First-principles data

* trigonal Rh5Ge3 (P-3m1, no. 164): r2SCAN average volume per atom 15.0 Å³ per atom
* wurtzite MgTe (P63mc), +0.75% biaxial strain in the (0001) plane: WC average volume per atom 33.6 Å³ per atom; vs experiment: unstrained MgTe (P63mc): volume 32.42 Å³/atom (diffraction)
* tetragonal PtRhCo8 (P4/m, no. 83): PBEsol average volume per atom 11.3 Å³ per atom
* MgTiRhZn (F-43m): r2SCAN average volume per atom 15.1 Å³ per atom
* orthorhombic AgSbS2 (Pnma, no. 62): r2SCAN average volume per atom 22.7 Å³ per atom; vs experiment: AgSbS2 (C2/c): volume 23.17 Å³/atom (diffraction)
* monoclinic MnCaGeO4 (P21/c, no. 14): r2SCAN+U average volume per atom 12.8 Å³ per atom
* orthorhombic TaTiS4 (Pmc21, no. 26): rev-vdW-DF2 average volume per atom 19.4 Å³ per atom
* monoclinic P (C2/m, no. 12): r2SCAN+rVV10 average volume per atom 25.9 Å³ per atom; vs experiment: P (Cmce): volume 19.03 Å³/atom (293 K, diffraction)
* triclinic LuCs3BrCl5 (P1, no. 1): r2SCAN+D3(BJ)-ATM+SOC average volume per atom 37.7 Å³ per atom
* tetragonal MgNaRbSe2 (I-4m2, no. 119): PBEsol average volume per atom 28.3 Å³ per atom
* monoclinic Ho2NdCs3Se6 (C2/m, no. 12): r2SCAN+rVV10 average volume per atom 32.4 Å³ per atom
* rhombohedral Al2Ti5C2N (R-3m, no. 166): r2SCAN average volume per atom 12.8 Å³ per atom
* tetragonal Be2Nb5Si (I4/mcm, no. 140): PBEsol average volume per atom 14.7 Å³ per atom
* tetragonal B4NPAs2 (P-4m2, no. 115): r2SCAN average volume per atom 11.1 Å³ per atom
* Sc2ZrN3 (P-3m1): r2SCAN average volume per atom 11.6 Å³ per atom
* tetragonal NdCeO2Cl2 (P4mm, no. 99): r2SCAN+U average volume per atom 18.9 Å³ per atom